First-principles data

Compound	Symmetry	System	measured	Method	Remark	Result
Hf3Zn3N	Fd-3m	La(Hf) center, 1 in 12	-	DFT (r2SCAN)	-	density of states within about 0.4 eV of the Fermi level 0.546 states/eV per atom
a-Hf16.67Si16.67O66.67 (at.%)	-	electrons trapped by the film itself, mean over sites	-	hybrid DFT (HSE06)	this method missed its lab check; a learned potential made the glass; often inside a band	vertical level above valence band (charge -1 to -2) 6.65 eV; vertical level below conduction band (charge -1 to -2) -0.71 eV
CdZn5Te6	P3m1	on the lattice of MgZn5Te6	-	hybrid DFT (HSE06)	-	calculated smallest direct gap 1.913 eV
KTl2PaI8	P2/m	-	-	r²SCAN+rVV10	-	electrons per atom (filled shells, Pa 5f) 1.7; band centre from the valence band top (filled shells, Pa 5f) -1.72 eV; electrons per atom (filled shells, I 5p) 5.2; band centre from the valence band top (filled shells, I 5p) -1.85 eV
AgMg2GaTe4	I-42m	electron carriers	-	r²SCAN + spin-orbit coupling	-	Seebeck coefficient at 900 K (doping 1e+18 per cm³) -599 μV/K; Seebeck coefficient at 900 K (doping 1e+19 per cm³) -402 μV/K; Seebeck coefficient at 900 K (doping 1e+20 per cm³) -219 μV/K; Seebeck coefficient at 900 K (doping 1e+21 per cm³) -86 μV/K
La8NTe3S3	R-3m	-	-	r²SCAN+rVV10	-	shear modulus 33.9 GPa; Young's modulus 86.2 GPa; Poisson ratio 0.27; density 5.89 g/cm³; hydrostatic bulk modulus 63.1 GPa; universal anisotropy index 1.4
K3CeAc2S6	C2/m	-	-	hybrid DFT (HSE06)	-	calculated band gap 3.2 eV
Sc3MgCo2	P4/mmm	-	-	DFT (r2SCAN)	-	largest atomic moment 1.32 μB; magnetisation 0.11 T; size of the spin polarisation at Fermi level 86 %; lead of parallel spins over the best other order 12 meV per magnetic atom
K2AtF	P4/nmm	-	-	r²SCAN+rVV10	-	electron density of states mass 0.34 m_e; effective density of conduction states at 300 K 5e+18 per cm³; distance to the next conduction band 1.05 eV; hole mass 2.2 m_e; hole density of states mass 4.7 m_e; effective density of valence states at 300 K 2.6e+20 per cm³
a-(HfO2)0.71(Al2O3)0.135(La2O3)0.116(Lu2O3)0.039	-	-	-	r²SCAN with HSE06's shift	a learned potential made the glass	calculated Tauc gap 5.682 eV; refractive index at 633 nm 1.981
ruthenium diboride	Pmmn	Si(Ru) center, 12.5% Si	-	DFT (r2SCAN)	-	density of states within about 0.4 eV of the Fermi level 0.242 states/eV per atom
β-cristobalite silicon(IV) oxide	Fd-3m	-	-	DFT (r2SCAN)	-	electrons per atom (filled shells, Si 3p) 0.9; band centre from the valence band top (filled shells, Si 3p) -4.82 eV; electrons per atom (filled shells, O 2p) 5.2; band centre from the valence band top (filled shells, O 2p) -2.90 eV
Ba2LaCu3O7	P4mm	-	-	DFT (r2SCAN)	-	mean Bader basin volume (Ba) 22.2 Å³; mean Bader basin volume (La) 17.0 Å³; mean Bader basin volume (Cu) 10.6 Å³; mean Bader basin volume (O) 12.3 Å³
Ba2MgReO6	Fm-3m	-	saturation moment per atom = 0.0307 μB (2 K, magnetometry at 7 T along the easy [110] axis)	DFT (r2SCAN)	-	magnetisation 0.088 T; spin polarisation at Fermi level 100 %
C13H14Cl2SiZr	P-1	-	-	r²SCAN+rVV10	-	bulk modulus 13 GPa
Ba2Sb2Se5	P21	-	-	r²SCAN+rVV10	-	electron density of states mass 1.6 m_e; effective density of conduction states at 300 K 5.3e+19 per cm³; distance to the next conduction band 0.00 eV; hole mass 1.7 m_e; hole density of states mass 2.0 m_e; effective density of valence states at 300 K 7.1e+19 per cm³